| Formula | Functional | Calculated bandgap energy [eV] | experiment |
|---|---|---|---|
| YAB (Al₃B₄O₁₂Y) | DFT-HSE06 | 7.40 | optical gap = 7.5 eV (ultraviolet transmission cutoff) |